Ba₂SrTl (space group I4/m) by r2SCAN+rVV10 → largest local moment 0.15 Bohr magnetons, volume magnetization μ0M 0.03 T, absolute spin polarisation at the Fermi level 99 %, energy advantage of parallel spin alignment over the best alternative arrangement 33 meV per magnetic atom
RbMn₂AlO₆ (space group C2/m) by r2SCAN+rVV10 (remark: the magnetic order is undecided) → largest local moment 2.55 Bohr magnetons, volume magnetization μ0M 0.50 T, energy advantage of parallel spin alignment over the best alternative arrangement 0.0 meV per magnetic atom
EuS₂O₃ (space group C2/m) by r2SCAN+rVV10 (remark: the magnetic order is undecided) → largest local moment 6.74 Bohr magnetons, volume magnetization μ0M 0.82 T, energy advantage of parallel spin alignment over the best alternative arrangement 0.0 meV per magnetic atom
CuPSe3 (space group P-31m) by r2SCAN (remark: the magnetic order is undecided) → largest local moment 0.27 Bohr magnetons, volume magnetization μ0M 0.00 T, absolute spin polarisation at the Fermi level 0.0 %, energy advantage of parallel spin alignment over the best alternative arrangement -0.6 meV per magnetic atom
MnTi₃O₆ (space group P1) by r2SCAN+U (remark: the magnetic order is undecided) → largest local moment 4.12 Bohr magnetons, volume magnetization μ0M 0.32 T, energy advantage of parallel spin alignment over the best alternative arrangement -29 meV per magnetic atom
full-Heusler Pd₂MnSn by r2SCAN → largest local moment 4.21 Bohr magnetons, volume magnetization μ0M 0.78 T, absolute spin polarisation at the Fermi level 10 %; vs expt.: ordered moment 4.23 μB (for Mn, magnetic and neutron diffraction study), saturation moment per atom 1.058 μB (saturation magnetisation)
Cs₂Ag₂CrS₄ (space group P4₂/mcm) by r2SCAN+rVV10 (remark: the magnetic order is undecided) → largest local moment 1.91 Bohr magnetons, volume magnetization μ0M 0.10 T, energy advantage of parallel spin alignment over the best alternative arrangement 1 meV per magnetic atom
V4W3Ir5 (space group P4/mmm) by r2SCAN → largest local moment 0.71 Bohr magnetons, volume magnetization μ0M 0.20 T, absolute spin polarisation at the Fermi level 9 %, energy advantage of parallel spin alignment over the best alternative arrangement 1 meV per magnetic atom
Y₂Fe₂Co₁₅ (space group R3̄m) by r2SCAN → largest local moment 2.92 Bohr magnetons, volume magnetization μ0M 1.47 T, absolute spin polarisation at the Fermi level 54 %, energy advantage of parallel spin alignment over the best alternative arrangement 137 meV per magnetic atom
Sr2CrOsO6 (space group R-3) by r2SCAN → largest local moment 2.21 Bohr magnetons, volume magnetization μ0M 0.00 T, energy advantage of parallel spin alignment over the best alternative arrangement -270 meV per magnetic atom; vs expt.: ordered moment 2.03 μB (for Cr, 2 K, neutron powder diffraction), saturation moment per atom 0.022 μB (polycrystal, 4.5 K, vibrating-sample magnetometry up to 35 T)
CaMn₂Sb₂ (space group P3̄m1) by r2SCAN → largest local moment 4.24 Bohr magnetons, volume magnetization μ0M 0.00 T, energy advantage of parallel spin alignment over the best alternative arrangement -234.9 meV per magnetic atom; vs expt.: ordered moment 2.8 μB (trigonal CaAl2Si2-type, for Mn, neutron diffraction)
CaCoF₆ (space group R3̄) by r2SCAN+U (remark: the magnetic order is undecided) → largest local moment 0.89 Bohr magnetons, energy advantage of parallel spin alignment over the best alternative arrangement 0.0 meV per magnetic atom
Ti₂Fe₃BiSb (space group Fd3̄m) by PBEsol → largest local moment 0.99 Bohr magnetons, volume magnetization μ0M 0.00 T, absolute spin polarisation at the Fermi level 0.0 %, energy advantage of parallel spin alignment over the best alternative arrangement -13 meV per magnetic atom
KCoFeO₄ (space group Cc) by r2SCAN → largest local moment 3.22 Bohr magnetons, volume magnetization μ0M 0.00 T, energy advantage of parallel spin alignment over the best alternative arrangement -670 meV per magnetic atom
Hf₄Rh₅Sn₄ (space group P4̄3m) by r2SCAN → largest local moment 0.38 Bohr magnetons, volume magnetization μ0M 0.04 T, absolute spin polarisation at the Fermi level 7 %, energy advantage of parallel spin alignment over the best alternative arrangement 6 meV per magnetic atom
LaMnB₄C (space group Cmmm) by r2SCAN → largest local moment 2.53 Bohr magnetons, volume magnetization μ0M 0.00 T, absolute spin polarisation at the Fermi level 0.0 %, energy advantage of parallel spin alignment over the best alternative arrangement -10 meV per magnetic atom
FeZn (space group P4/mmm) by PBE → largest local moment 2.42 Bohr magnetons, volume magnetization μ0M 1.07 T, absolute spin polarisation at the Fermi level 24 %, energy advantage of parallel spin alignment over the best alternative arrangement 68 meV per magnetic atom
double perovskite Sr₂NiTeO₆ (space group C2/m) by r2SCAN+U → largest local moment 1.71 Bohr magnetons, volume magnetization μ0M 0.00 T, energy advantage of parallel spin alignment over the best alternative arrangement -19 meV per magnetic atom
LiBe₄ (space group P3̄m1) by r2SCAN → largest local moment 0.05 Bohr magnetons, volume magnetization μ0M 0.03 T, absolute spin polarisation at the Fermi level 45 %
HgPd₂F₆ (space group R3) by HSE06 → largest local moment 1.42 Bohr magnetons, volume magnetization μ0M 0.00 T
Co₂Pd₅Sn (space group P4/mmm) by PBE → largest local moment 2.11 Bohr magnetons, volume magnetization μ0M 0.00 T, absolute spin polarisation at the Fermi level 0.0 %, energy advantage of parallel spin alignment over the best alternative arrangement -13 meV per magnetic atom
CsCrS₂ (space group R3̄m) by r2SCAN (remark: the magnetic order is undecided) → largest local moment 2.88 Bohr magnetons, volume magnetization μ0M 0.38 T, energy advantage of parallel spin alignment over the best alternative arrangement 0.0 meV per magnetic atom
La₃MnFeS₇ (space group P6₃) by r2SCAN → largest local moment 4.23 Bohr magnetons, volume magnetization μ0M 0.00 T, energy advantage of parallel spin alignment over the best alternative arrangement -75 meV per magnetic atom
VSI (space group P2₁/m) by r2SCAN+rVV10 → largest local moment 1.74 Bohr magnetons, volume magnetization μ0M 0.30 T
CaCu5-type LaNi₅ by r2SCAN → largest local moment 0.49 Bohr magnetons, volume magnetization μ0M 0.25 T, absolute spin polarisation at the Fermi level 56 %, energy advantage of parallel spin alignment over the best alternative arrangement 26 meV per magnetic atom
La₃Si₃F₂ (space group Cmcm) by PBEsol → largest local moment 0.12 Bohr magnetons, volume magnetization μ0M 0.03 T, absolute spin polarisation at the Fermi level 4 %, energy advantage of parallel spin alignment over the best alternative arrangement 5 meV per magnetic atom
Ca2MnO3 (space group Pmmn) by r2SCAN+U → largest local moment 4.27 Bohr magnetons, volume magnetization μ0M 0.00 T, energy advantage of parallel spin alignment over the best alternative arrangement -17 meV per magnetic atom
MnFeAsTe (space group Pmm2) by r2SCAN+rVV10 → largest local moment 3.65 Bohr magnetons, volume magnetization μ0M 0.00 T, energy advantage of parallel spin alignment over the best alternative arrangement -307 meV per magnetic atom
NaFeO₃ (space group Fddd) by r2SCAN+U → largest local moment 2.74 Bohr magnetons, volume magnetization μ0M 0.00 T, energy advantage of parallel spin alignment over the best alternative arrangement -87 meV per magnetic atom
CuFe₃Cr₂S₈ (space group Imm2) by r2SCAN → largest local moment 3.57 Bohr magnetons, volume magnetization μ0M 0.49 T, absolute spin polarisation at the Fermi level 19 %, energy advantage of parallel spin alignment over the best alternative arrangement -119 meV per magnetic atom
CaGd₃SbO₄ (space group Cm) by PBE → largest local moment 6.75 Bohr magnetons, volume magnetization μ0M 0.00 T, energy advantage of parallel spin alignment over the best alternative arrangement -12 meV per magnetic atom
CoAs₂O₆ (space group P3̄1m) by r2SCAN+U → largest local moment 2.67 Bohr magnetons, volume magnetization μ0M 0.00 T, energy advantage of parallel spin alignment over the best alternative arrangement -7 meV per magnetic atom; vs expt.: ordered moment 2.66 μB (for Co, low-temperature neutron powder diffraction)